Calculated properties

| compound | space group | system | experimental value | functional | remark | result |
|---|---|---|---|---|---|---|
| LiBa4Ir3N6 | Im-3m | - | - | r2SCAN | - | density 7.16 g/cm³; energy above competing phases 73 meV/atom; cohesive energy 4.86 eV/atom |
| trigonal MgAg<sub>2</sub>ZnGa | P3m1 | - | - | r2SCAN | - | interband ε2 (0.5 eV) 5.7; interband ε2 (0.75 eV) 20; interband ε2 (1 eV) 16; interband ε2 (1.25 eV) 10; interband ε2 (1.5 eV) 11; interband ε2 (2 eV) 26 |
| rhombohedral Rb<sub>6</sub>CaI<sub>8</sub> | R-3 | - | - | r2SCAN+rVV10 | - | highest phonon frequency 183 cm-1; highest longitudinal phonon frequency at gamma 183 cm-1; mean phonon frequency 69 cm-1; Debye temperature of the mean phonon frequency 133 K; widest phonon gap 61 cm-1; zero point energy 12.9 meV/atom |
| SrBiO2Cl | Cmcm | - | - | rev-vdW-DF2 | - | magnetic moment 0.00 μB per atom |
| tetragonal Pu<sub>3</sub>Al | P4mm | +3.6% biaxial strain in the (001) plane, other dimensions held | - | GAM | - | density of states within about 0.4 eV of the Fermi level 2.665 states/eV per atom; largest spin moment on one atom 5.078 μB |
| hexagonal CaNi<sub>2</sub>Al | P6<sub>3</sub>/mmc | - | - | r2SCAN | - | field gradient Vzz (Ca) -4.42 ×10²¹ V/m²; field gradient's asymmetry (Ca) 0.00; quadrupole coupling size (Ca) 4.36 MHz; highest NQR line (Ca) 0.934 MHz; field gradient Vzz (Ni) 3.45 ×10²¹ V/m²; field gradient's asymmetry (Ni) 0.00 |
| NaCaB5O6(OH)6·5H2O | P-1 | - | volume = 8.61 Å³/atom (diffraction) | MS2 | - | volume 8.6 Å³ per atom |
| monoclinic Zn<sub>2</sub>WMoO<sub>6</sub> | P2<sub>1</sub>/c | - | - | r2SCAN+U shifted to the HSE06 gap | - | refractive index at 589 nm (nearly perpendicular to the ab plane) 2.41; refractive index at 589 nm (at 7° from a) 3.08; refractive index at 589 nm (along b) 3.12 |
| YSc3O6 | P21/m | interstitial Sc | - | r2SCAN with HSE06 band edges | further charges may be stable | zero phonon line (hole capture at charge +2) 3.31 eV; relaxation energy (hole capture at charge +2) 0.73 eV; mean phonon energy (hole capture at charge +2) 72 meV; lower bound on the Huang Rhys factor (hole capture at charge +2) 10.2; classical barrier to nonradiative capture (hole capture at charge +2) 2.27 eV; emission peak if radiative (hole capture at charge +2) 2.58 eV |
| orthorhombic NbVNiRh | Pmmm | - | - | r2SCAN | The state that began with all its spins parallel has lost its moments, and lies 23 meV per spin above this order in r2SCAN, which is far less than parallel spins do in the model. So its spins don't follow the model, and none of these values can be relied on | Curie Weiss temperature -185 K |
| orthorhombic Fe<sub>2</sub>Se | Cmcm | - | - | r2SCAN+rVV10 | - | states at the Fermi level 0.47 per eV per atom |
| monoclinic Cs<sub>3</sub>VO(CO<sub>3</sub>)(O<sub>2</sub>)<sub>2</sub> | Cm | at 300 K | - | r2SCAN | - | frequency below which heat is carried (50%) 25 cm-1; frequency below which heat is carried (90%) 65 cm-1 |